monoclinic Ag2HgCl2Br2 (C2) was studied in HSE06, where its lowest Γ-point phonon frequency excluding acoustic modes (imaginary reported as negative) equals 25.41 1/cm.
rhombohedral CsSbCl6 (R-3) (+2.4% biaxial strain in the (0001) plane, other dimensions held) was studied in r2SCAN+D3(BJ)-ATM, where its lowest Γ-point phonon frequency excluding acoustic modes (imaginary reported as negative) equals 37.68 1/cm, its ⟨ε_∞⟩ equals 2.861, its static refractive index n(0) averaged over directions equals 1.692 and its optical birefringence (extraordinary minus ordinary) equals 0.031.
Within HSE06, orthorhombic InPO4 (Cmmm) (+1.8% shear strain between [010] and [100]) (remark: doubtful: two programs disagree under PBEsol) is found to have a lowest Γ-point phonon frequency excluding acoustic modes (imaginary reported as negative) of 35.51 1/cm.
α-quartz GeO2 (P3121) (-1.5% biaxial strain in the (0001) plane) was studied in PBEsol, where its lowest Γ-point phonon frequency excluding acoustic modes (imaginary reported as negative) equals 120.2 1/cm, its ⟨ε_∞⟩ equals 3.255, its static refractive index n(0) averaged over directions equals 1.804 and its optical birefringence (extraordinary minus ordinary) equals 0.043. When unstrained GeO2 (P42/mnm) is measured, the electronic permittivity is 4.1 (in the basal plane). When unstrained GeO2 (hexagonal, P3121) is measured, the size of the birefringence is 0.04. When unstrained GeO2 (quartz, P3121) is measured, the refractive index is 1.735.
SrLaAuSTe2 (Cmcm) (+1.6% biaxial strain in the (001) plane) was studied in PBEsol, where its lowest Γ-point phonon frequency excluding acoustic modes (imaginary reported as negative) equals 19.36 1/cm.
KHI2 (I4/mcm) was studied in PET-OMat-S (machine-learned potential), where its lowest Γ-point phonon frequency excluding acoustic modes (imaginary reported as negative) equals 32.84 1/cm.
Within SevenNet-l3i5 (machine-learned potential), NbIr3 (Pm-3m) (+2.25% biaxial strain in the (001) plane) is found to have a lowest Γ-point phonon frequency excluding acoustic modes (imaginary reported as negative) of 73.66 1/cm.
Within MACE-MPA-0 (machine-learned potential), trigonal ordered Mg0.25Hg0.75S (P3m1) (+4.5% shear strain between [1-100] and [0001]) is found to have a lowest Γ-point phonon frequency excluding acoustic modes (imaginary reported as negative) of 22.34 1/cm.
Within r2SCAN, cubic spinel ZnGa2O4 (-0.5% uniaxial strain along [111]) is found to have a lowest Γ-point phonon frequency excluding acoustic modes (imaginary reported as negative) of 132.9 1/cm, a ⟨ε_∞⟩ of 3.841, a static refractive index n(0) averaged over directions of 1.960 and an optical birefringence (extraordinary minus ordinary) of -0.005. In the lab, unstrained ZnGa2O4 (Fd-3m) shows an electronic permittivity of 3.78 (single crystal, infrared ellipsometry). In the lab, unstrained ZnGa2O4 (spinel, Fd-3m) shows a refractive index of 1.948 (single crystal, at 600 nm, ellipsometry).
Within HSE06, tetragonal AgInS2 (+4.5% shear strain between [100] and [001]) is found to have a lowest Γ-point phonon frequency excluding acoustic modes (imaginary reported as negative) of 39.10 1/cm.
monoclinic Pt6Mn5Al (C2/m) was studied in MACE-MPA-0 (machine-learned potential) (remark: not the ground state), where its lowest Γ-point phonon frequency excluding acoustic modes (imaginary reported as negative) equals 52.67 1/cm.
triclinic MgCdGe2P3As (P1) (+4.5% uniaxial strain along [010]) was studied in PBEsol, where its lowest Γ-point phonon frequency excluding acoustic modes (imaginary reported as negative) equals 66.83 1/cm.
Within r2SCAN, trigonal ordered InP0.5As0.5 (P3m1) (-2.4% biaxial strain in the (0001) plane) is found to have a lowest Γ-point phonon frequency excluding acoustic modes (imaginary reported as negative) of 36.92 1/cm.
monoclinic Y2H2SeS3 (Pm) (+0.75% uniaxial strain along [010]) was studied in rVV10, where its lowest Γ-point phonon frequency excluding acoustic modes (imaginary reported as negative) equals 60.49 1/cm.
Within HSE06, tetragonal ordered W1.5Mo0.5Ru (P4/mmm) is found to have a lowest Γ-point phonon frequency excluding acoustic modes (imaginary reported as negative) of -102.6 1/cm.
tetragonal CdSb2 (I4122) (+0.75% biaxial strain in the (110) plane) was studied in r2SCAN, where its lowest Γ-point phonon frequency excluding acoustic modes (imaginary reported as negative) equals 38.31 1/cm.